Simulation summary

DFT (PBEsol) predicts that cadmium orthosilicate in I4/mmm has a VRH shear modulus G of 74.35 GPa, an aggregate Young's modulus Y (VRH) of 197.9 GPa, a single-crystal elastic constant C11 of 283.9 GPa, a single-crystal elastic constant C12 of 143.7 GPa and a single-crystal elastic constant C13 of 157.7 GPa.

DFT (PBEsol) predicts that indium tantalate in Cmmm has an average κL at 300 K of 14.12 W/(m·K) and an isotropic average of the lattice thermal conductivity tensor at 300 K in the absence of isotopic disorder of 14.13 W/(m·K).

r²SCAN+U gives BiMoO4 in Pnc2 an elastic constant C44 of 30.8 GPa, an elastic constant C55 of 24.6 GPa and an elastic constant C66 of 79.6 GPa.

r²SCAN+rVV10 predicts that the Au(111)/monoclinic MoO2(100) interface has an interfacial work of separation of 1.08 J m-2, a shortest nearest-neighbour distance across the interface of 2.43 Å and a contact potential difference Φ(film) − Φ(substrate) of 1.04 eV.

PET-OMAD-S (machine-learned potential) predicts that SnGeSi in C2/m (under biaxial strain of -2.4% in the (100) plane) has a cell volume per atom of 24.5 Å3/atom.

DFT (r2SCAN) gives Ag4AuSb in Pm a partial DOS of Ag 4d states at EF per eV and Ag atom of 0.043, a partial DOS of Au 5d states at EF per eV and Au atom of 0.063, a partial DOS of Sb 5s states at EF per eV and Sb atom of 0.064 and a partial DOS of Sb 5p states at EF per eV and Sb atom of 0.44.

DFT (r2SCAN) gives Y3Au4Al7 in C2/m a volume-normalised absorption cross-section of a small spherical particle in water over 400–700 nm of 17 μm²/μm³ and a volume-normalised absorption cross-section of a small spherical particle in water over 700–1350 nm of 4.6 μm²/μm³.

r²SCAN+rVV10 gives K2Pd3Te4 in Fmmm a mean net atomic charge of K from Bader analysis of 0.81 e, a mean net atomic charge of Pd from Bader analysis of -0.23 e and a mean net atomic charge of Te from Bader analysis of -0.24 e.

DFT (r2SCAN) gives Zr3Ta3FeGa2 in P-62m (remark: metallic, and in good metals electrons carry most of the heat) a K/μ of 1.89, a longitudinal speed of sound of 5.02 km/s, a transverse sound velocity of 2.79 km/s, an average speed of sound of 3.11 km/s, a Debye characteristic temperature of 352 K and a κph,min of 0.85 W/(m·K).

DFT (r2SCAN) predicts that Ag2PbGeF8 in P2/m has an effective mass of electrons of 0.86 m0.

DFT-LDA predicts that carbon in R-3m ([0001] axis strained uniaxially by +3.6%) has a cell volume per atom of 9.2 Å3/atom. In experiments on unstrained C (Fd-3m), the volume is 5.67 Å³/atom (313 K, diffraction).

r²SCAN+SOC predicts that holes in BaMgSi in P4/nmm (remark: The undoped crystal's own electrons and holes change the coefficient by 10 μV/K or more up to 10²⁰ per cm³ at 300 K, up to 10²⁰ at 600 K and up to 10²¹ at 900 K, and the second set's often at heavier doping and lower temperature too. Those values hang on the overlap, and on giving electrons and holes the same relaxation time. r2SCAN can close a real gap. HSE06 gives these bands no gap) has a Seebeck coefficient (1e+18 cm⁻³ doping, 600 K) of 19 μV/K, a Seebeck coefficient (1e+19 cm⁻³ doping, 600 K) of 19 μV/K, a Seebeck coefficient (1e+20 cm⁻³ doping, 600 K) of 23 μV/K and a Seebeck coefficient (1e+21 cm⁻³ doping, 600 K) of 34 μV/K.

HSE06+SOC predicts that holes in BiAlO3 in Pmc2_1 has a peak τ-scaled power factor σS²/τ at 300 K under the constraint abs(S) ≥ 100 μV K⁻¹ of 3.4 ×10¹⁰ W/(m K² s).

r²SCAN+rVV10 gives the 119Sn Mössbauer spectrum of TlScSnCl6 in P312 a Sn isomer shift relative to CaSnO3 or SnO2 of 4.34 mm/s, a QS(Sn) of -0.19 mm/s, an electric field gradient (EFG) Vzz at tin nuclei of 2.30 ×10²¹ V/m² and an EFG asymmetry parameter η at the Sn site of 0.00.

r²SCAN+rVV10 predicts that the ScAl3(100)/Mg3Sb2(10-11) interface has a shortest nearest-neighbour distance across the interface of 2.66 Å and an interface dipole of 0.69 eV.

RPA gives L12 Pd3Sn in Pm-3m (on the r2SCAN structure) (remark: from white Sn) a ΔEf of -0.58 eV atom⁻¹.

r²SCAN+rVV10 with HSE06 band edges gives Te on Zn's site in HgZn2Te3 in Cc (site 4a at 0.0 0.42 0.0) a number of unpaired electrons (q = +2) of 0.00, a number of unpaired electrons (q = +1) of 1, a number of unpaired electrons (q = 0) of 0.00 and a number of unpaired electrons (q = -2) of 0.00.

RPA@PBEsol predicts that CrIr in P4/mmm (remark: doubtful: it includes the strain energy of another functional's geometry) has a ΔEf of -0.23 eV atom⁻¹.

r²SCAN shifted to the HSE06 gap gives CaAgP in P4/nmm an ordinary refractive index at 589 nm of 3.46 and an index of refraction along c at a wavelength of 589 nm of 4.14.

DFT (r2SCAN) gives Ni4Al3Si5 in P-43m an optical transmission window width above the lowest-energy plasmon of 0.00 eV, a hyperbolic bandwidth of 0.00 eV, a CIELAB chroma C*ab of 21, a color coordinate L* of 62, a CIELAB a* of -4 and a CIELAB b* of -20.

DFT (PBEsol) predicts that NiPt in Amm2 has a cell volume per atom of 13.0 Å3/atom.

DFT (r2SCAN) predicts that LaMg5 in P6/mmm has a bulk resistivity times mean free path along the axis where the product is largest of 26.6 ×10⁻¹⁶ Ω m².

BLYP predicts that Fe4Co2PdNi in Amm2 has a N(E) within ~0.2 eV of EF of 0.973 states/eV per atom, a spin polarization around the Fermi energy of -67.73 % and a largest on-site spin moment of 2.642 μB.

r²SCAN+rVV10 gives Cu2NiWS5 in Ibam a ΔEf of -0.43 eV atom⁻¹.

DFT (r2SCAN) gives ordered Mg0.5Hg0.5S in Cm an elastic constant C44 of 23.1 GPa, an elastic constant C55 of 18.6 GPa, an elastic constant C66 of 13.1 GPa, an elastic constant C15 of 2.6 GPa, an elastic constant C25 of 6.5 GPa and an elastic constant C35 of -9.5 GPa.

r²SCAN+rVV10 gives Tl2Cd(CO3)2 in R-3m a NN C–O separation of 1.29 Å, a NN Cd–O separation of 2.27 Å and a NN Tl–O separation of 2.86 Å.

r²SCAN+rVV10 predicts that the (100) surface of In7AlAs8 in F-43m has an E_surf of 0.88 J m-2.

r²SCAN+rVV10 gives Mg2HgS3 in Fdd2 a bulk modulus B0 of 61 GPa.

r²SCAN+U predicts that Sr2FeF7 in P2_1/c has a shear elastic modulus of 36.6 GPa, a Young's modulus of elasticity of 95.2 GPa, a lateral contraction ratio ν of 0.30, a density of 4.56 g cm⁻³, an inverse volume compressibility of 79.1 GPa and a universal anisotropy index A^U of 0.24.

r²SCAN+rVV10 with HSE06 band edges gives the N_Te defect in BiGaTe in Cm (at (0.25, 0, 0.68) on Wyckoff site 2a, growth optimized to form this defect) a defect formation enthalpy with the Fermi energy at midgap of 1.98 eV.

r²SCAN+rVV10 gives C24H24MnN6O4 in P-1 a distance to the convex hull of 184 meV per atom, an atomization energy per atom of 5.03 eV atom⁻¹ and a density of 1.64 g cm⁻³.

hybrid DFT (HSE06) gives the Cr_Al defect in ordered AlSb0.125As0.875 in F-43m (16e site (0.13, 0.13, 0.13)) an emission FWHM at 300 K for hole capture in charge state -1 of 0.22 eV.